Calculated properties

## rocksalt uranium nitride
MACE-MPA-0 (a learned potential that was trained on PBE), at its own relaxed structure and not DFT's results
volume: 14.4 Å3/atom
experiment: volume 14.56 Å³/atom (diffraction)

## BaPdAlGa (space group R3m)
HSE06 results
computed band gap: 0.00 eV

## La2InTe (space group R-3m)
HSE06 results
ΔHf: -1.16 eV atom⁻¹

## Ca3Co2Ga7 (space group Cmmm)
r2SCAN results
Ca 3d PDOS at EF (states/eV/Ca atom): 0.27
Co 3d PDOS at EF (states/eV/Co atom): 0.72
Ga 4s PDOS at EF (states/eV/Ga atom): 0.033
Ga 4p PDOS at EF (states/eV/Ga atom): 0.21

## mcbirneyite (copper(II) orthovanadate)
an independent-particle absorption spectrum (r2SCAN+U) results
theoretical maximum solar cell efficiency for a film 100 nm thick: 16.0 %

## Ru3Ga (space group Fm-3m)
PBEsol results
volume: 13.7 Å3/atom

## HfZr2Ni3PdAs4 (space group Pm), electron carriers
HSE06 with spin–orbit coupling results
Seebeck coefficient α for a doping density of 1e+18/cm³ at room temperature: 6 μV/K
Seebeck coefficient α for a doping density of 1e+19/cm³ at room temperature: 5 μV/K
Seebeck coefficient α for a doping density of 1e+20/cm³ at room temperature: 2 μV/K
Seebeck coefficient α for a doping density of 1e+21/cm³ at room temperature: -17 μV/K

## BaMg3Ni (space group Pm-3m)
r2SCAN results
CIE 1976 lightness: 76
CIELAB a*: -1
color parameter b*: -3
CIELAB chroma C*: 3

## Zn2Mn(AsO4)2 (space group P-1)
r2SCAN+U results
AFM ordering temperature (TN): 1.3 K
T_MFA: 2.8 K
ΘCW: -2.5 K
magnon bandwidth W: 0.30 meV
maximum magnon propagation speed: 0.21 km/s
lowest magnon propagation speed: 0.03 km/s

## TeSe2 (space group R-3m), (10-110) surface, outermost layer Se, subsurface Te, from the bulk band edges
HSE06 results
surface ionization potential (IP): 5.45 eV

## Aurivillius-phase barium bismuth tantalate (space group I4/mmm), p-type transport
HSE06 with spin–orbit coupling results
Seebeck coefficient α for a doping density of 1e+18/cm³ at 600 K: 738 μV/K
Seebeck coefficient α for a doping density of 1e+19/cm³ at 600 K: 540 μV/K
Seebeck coefficient α for a doping density of 1e+20/cm³ at 600 K: 344 μV/K
Seebeck coefficient α for a doping density of 1e+21/cm³ at 600 K: 164 μV/K

## dolerophanite (copper oxysulfate)
r2SCAN results
remark: elastically unstable
elastic stiffness C46: 22.8 GPa

## Ca0.5Pb0.5Zr0.75Sn0.25O3/BaxSr1−xTiO3 (x = 0.5) heterojunction (substrate: Ca0.5Pb0.5Zr0.75Sn0.25O3(001))
a dielectric-dependent hybrid with spin–orbit coupling results
Ev(Ca0.5Pb0.5Zr0.75Sn0.25O3) - Ev(Ba0.5Sr0.5TiO3): 0.506 eV
computed Eg(Ca0.5Pb0.5Zr0.75Sn0.25O3): 4.429 eV
computed Eg(Ba0.5Sr0.5TiO3): 3.125 eV

## Ba2NF (space group R-3m)
DD-RSH-CAM results
computed lowest direct band-gap energy E_dir: 2.609 eV

## scandium(III) telluride (Sc2Te3) (space group P-31c)
HSE06 results
computed band gap: 0.88 eV

## Ca3Sn (space group P6_3/mmc)
r2SCAN results
5s orbital population per Sn atom (occupied states): 1.7
occupied Sn 5s band centre relative to EF: -7.42 eV
5p orbital population per Sn atom (occupied states): 4.5
occupied Sn 5p band centre relative to EF: -2.02 eV

## BaRu2Ge2B (space group P4/mmm)
r2SCAN results
Ba 5d PDOS at EF (states/eV/Ba atom): 0.18
Ru 4d PDOS at EF (states/eV/Ru atom): 0.29
Ge 4s PDOS at EF (states/eV/Ge atom): 0.059
Ge 4p PDOS at EF (states/eV/Ge atom): 0.29
B 2p PDOS at EF (states/eV/B atom): 0.051

## silver aluminate (AgAlO2) (space group P3m1)
HSE06 results
computed band gap: 2.73 eV
experiment: AgAlO2 (Pna21): band gap 2.83 eV

## NdTeCl (space group P4/nmm)
r2SCAN with spin–orbit coupling results
remark: The undoped crystal's own electrons and holes change the coefficient by 10 μV/K or more up to 10¹⁸ per cm³ at 600 K and up to 10¹⁹ at 900 K, and the second set's often at heavier doping and lower temperature too. Those values hang on the gap, and on giving electrons and holes the same relaxation time. r2SCAN usually makes a gap too narrow. In the DFT code and without spin-orbit coupling, HSE06 gives these bands a gap of 1.00 eV
σaa/τ at zero doping and T = 300 K: 0.00037 ×10¹⁸ per Ω m s
σaa/τ at zero doping and T = 600 K: 0.066 ×10¹⁸ per Ω m s
σaa/τ at zero doping and T = 900 K: 0.48 ×10¹⁸ per Ω m s
undoped conductivity σ along lattice vector c divided by scattering time τ at room temperature: 8.2e-05 ×10¹⁸ per Ω m s
undoped conductivity σ along lattice vector c divided by scattering time τ at 600 K: 0.016 ×10¹⁸ per Ω m s
undoped conductivity σ along lattice vector c divided by scattering time τ at 900 K: 0.13 ×10¹⁸ per Ω m s

## RbPuH2Br8 (space group P-1)
r2SCAN+rVV10 results
E_hull: 44 meV per atom
cohesive energy: 2.82 eV atom⁻¹
calculated density: 4.50 g/cm3
DFT+SOC formation energy: -1.083 eV atom⁻¹

## LiBa2TiO6 (space group Fm-3m)
MACE-MPA-0 (machine-learned potential) results
vL (polycrystal): 4.466 km/s
vt (polycrystal): 2.052 km/s
ΘD (elastic): 286.9 K

## LaPd4Au7Hg (space group Imm2)
r2SCAN results
ΔHf: -0.36 eV atom⁻¹

## TlMnF3 (space group Pm-3m), +1% uniaxial strain along [001]
PBEsol results
largest single-site spin moment (m_max): 4.478 Bohr magnetons
MAE per atom (> 0 for easy axis): -0.001 meV per atom
Ku: -0.011 MJ/m³
orbital moment of the most magnetic element: -0.001 Bohr magnetons
strain energy: 0.236 meV per atom
uniaxial tensile stress (negative in compression): 0.795 GPa
experiment: unstrained TlMnF3 (Pm-3m): ordered moment 4.9 μB (for Mn, neutron powder diffraction)

## Mn2O3F (space group Amm2)
r2SCAN+U results
mean Bader charge on manganese atoms: 1.99 e
mean Bader charge on oxygen atoms: -1.08 e
mean Bader charge on fluorine atoms: -0.75 e